Computed values

| crystal | symmetry | case | functional | remark | result | measured |
|---|---|---|---|---|---|---|
| tetragonal Cs4PoSe | P4/mmm, #123 | - | r2SCAN+rVV10 | - | distance to the convex hull 32 meV per atom; cohesion energy 2.57 eV/atom; crystallographic density Dx 4.15 g/cm3; spin-orbit-corrected formation energy per atom -1.166 eV/atom | - |
| Ta2Nb2AsN3 | Pmm2 | -0.8% biaxial strain in the (001) plane | DFT-HSE06 | - | mean atomic volume 12.1 Å³/atom | - |
| C4H10N4O6 | P21/c | - | r2SCAN + SOC | - | r2SCAN-calculated gap including spin-orbit effects 3.74 eV | - |
| Rb2Pb3Br8 | C2/m | - | r2SCAN+rVV10 | - | ΔEf -1.32 eV/atom | - |
| C10H13N2O7Re | P-1 | - | r2SCAN+rVV10 | - | splitting of the top two valence bands 0.00 eV | - |
| MgMnV4O12 | C2 | - | r2SCAN+U | - | hole mass 3° off the a-axis 2.6 mₑ; mh* along b 4.9 mₑ; hole effective mass at 3 degrees from the direction perpendicular to the ab plane 31 mₑ | - |
| ilmenite-type sodium niobate | - | - | HSE06+D3 | - | ΔEf -2.60 eV/atom | NaNbO3 (orthorhombic perovskite, Pbcm): formation enthalpy -1299 kJ/mol (powder, 298 K, oxide melt solution calorimetry with thermochemical cycle) |
| triclinic C27H26O5S | P1, #1 | - | r2SCAN+rVV10 | - | distance to the convex hull 208 meV per atom; cohesion energy 5.00 eV/atom; crystallographic density Dx 1.42 g/cm3 | - |
| tetragonal Y2CoRhC | P4/mmm, #123 | - | DFT-r2SCAN | - | fractional change in magnetic moment per fractional change in volume 1.54; modulus of hydrostatic compression 120 GPa | - |
| pyrochlore Mn2Sc2O7 | - | - | r2SCAN+U | - | valence-band effective DOS at 300 K 1.3e+20 cm^-3; splitting between the top valence band and the next same-spin band 0.00 eV; ΔE to VB top of opposite spin 0.05 eV | - |
| SrAg3Al2 | Pnma | - | DFT-r2SCAN | - | Drude plasma frequency 3.47 eV; √⟨v_F²⟩ 4.80 ×10⁵ m/s; resistivity–mean free path product (ρλ) 20.9 ×10⁻¹⁶ Ω m²; ħω_p,min 3.16 eV; maximum plasma frequency 3.98 eV; resistivity scaling figure of merit ρλ for the best axis 16.5 ×10⁻¹⁶ Ω m² | - |
| orthorhombic SrAlPt2Ga4 | Amm2, #38 | using the SrMgPt2Ga4 cell parameters | TPSS | - | DOS near EF (about ±0.2 eV) 0.376 states/eV per atom | - |
| orthorhombic Mo3CrRh11Pt | Amm2, #38 | double counting: fixed, bands: r2scan, kelvin: 600 | r2SCAN+DMFT at 600 K with a fixed double counting | - | magnetic-ion share of the DMFT DOS at the gap edge where that share is smaller (0 if gapless or if a wide band sets the gap) 0.00 % | - |
| cuprite copper(I) oxide | - | - | DFT-r2SCAN | - | gravimetric heat capacity (T = 300 K) 0.431 J/g·K | - |
| Hf4CN | I41md | P substituting for N, 1 in 6 | DFT-HSE06 | - | DOS near EF (about ±0.4 eV) 0.358 states/eV per atom | - |
| trigonal SnGeSi10 | P3m1, #156 | In incorporated on the Sn sublattice, 1 out of 4 | DFT-HSE06 | doubtful | substitutional energy 0.39 eV | - |
| tetragonal Ba2SrHf2O7 | I4/mmm, #139 | - | DFT-r2SCAN | - | mn* parallel to the (001) plane 0.96 mₑ; c-axis electron effective mass 2.8 mₑ | - |
| hexagonal MgNi3In2 | P6/mmm, #191 | - | DFT-r2SCAN | - | ΔEf -0.16 eV/atom | - |
| monoclinic Tl2Ag2USe4 | C2/m, #12 | - | r2SCAN+rVV10 | - | distance to the convex hull 14 meV per atom; cohesion energy 3.85 eV/atom; crystallographic density Dx 8.26 g/cm3; spin-orbit-corrected formation energy per atom -0.725 eV/atom | - |
| BaZn2Al4 | Cmmm | - | DFT-r2SCAN | - | number of electrons in occupied 5p states per Ba atom 6.0; occupied Ba 5p band centre relative to EF -13.45 eV; number of electrons in occupied 3d states per Zn atom 10; occupied Zn 3d band centre relative to EF -7.55 eV; number of electrons in occupied 3p states per Al atom 2.4; occupied Al 3p band centre relative to EF -3.58 eV | - |
| α-quartz silica | P3221, #154 | complex of Mg incorporated on the Si sublattice and Ga incorporated on the Si sublattice | DFT-HSE06 | the host may rearrange around Mg_Si(0) | pair binding energy for neutral defects (energy cost of separating the pair) 2.37 eV | - |
| tetragonal K2SrP4O12 | I-4, #82 | La incorporated on the Sr sublattice, at the chemical potential limit most favorable to the defect | r2SCAN with HSE06 band edges | further charges may be stable | formation energy in the +1 charge state with the Fermi level at the valence band maximum -4.05 eV | - |
| melt-quenched amorphous Te–O (33.3 at.% Te and 66.7 at.% O) | - | K interstitial defect, arithmetic mean over sites | DFT-HSE06 | this method failed its lab check; a learned potential made the glass; the carrier often lies away from the defect | ε(+1/0) − Ev 2.96 eV; Ec − ε(+1/0) 0.96 eV | - |
| hexagonal YMnPb | P63/mmc, #194 | - | DFT-HSE06 | without LO-TO splitting | highest optical phonon frequency at Γ 183 1/cm | - |
| Y2PtAu3Al4 | P-4m2 | - | DFT-r2SCAN | - | volume-normalized absorption cross section of a small nanosphere in water (400–700 nm) 25 μm²/μm³; volume-normalized absorption cross section of a small nanosphere in water (700–1350 nm) 5.4 μm²/μm³ | - |
| BaSrAg2S2F2 | P4mm | - | r2SCAN + SOC | - | thermoelectric power of the undoped crystal at 900 K -508 uV/K | - |
| monoclinic Hf2Ti3In2 | C2/m, #12 | - | DFT-r2SCAN | - | elastic tensor component C46 -14.7 GPa | - |
| Hf5CN4 | R-3m | - | DFT-r2SCAN | - | width of the hyperbolic frequency range 0.00 eV; average interband contribution to Im(ε) in the 800–2500 nm range 11 | - |
| calcite-type gallium borate | R-3c, #167 | using the IrBO3 cell parameters | MGGAC | - | median optical transition energy 11.93 eV | - |
| orthorhombic YbNiAl2 | Cmcm, #63 | - | DFT-r2SCAN | - | magnitude of the spin contribution to the ytterbium magnetic moment in the presence of SOC 0.17 μ_B | - |
| orthorhombic Ca4SnAs4 | P212121, #19 | - | DFT-HSE06 | - | theoretical smallest valence-to-conduction band separation at the same k-point 1.40 eV; theoretical band gap including spin-orbit coupling 1.24 eV | - |
| orthorhombic BaRhSn2 | Cmcm, #63 | - | DFT-r2SCAN | - | maximum ρλ over the transport axes 31.7 ×10⁻¹⁶ Ω m² | - |